Calculated properties

| formula | space group | theory | volume [Å³/atom] | experiment |
|---|---|---|---|---|
| CdF2 | P42/mnm | PET-OMAD-S (machine-learned potential) | 15 | CdF2 (Fm-3m): volume 13.03 Å³/atom (diffraction) |
| PON (phosphorus oxynitride) | Ima2 | hybrid DFT (HSE06) | 13 | - |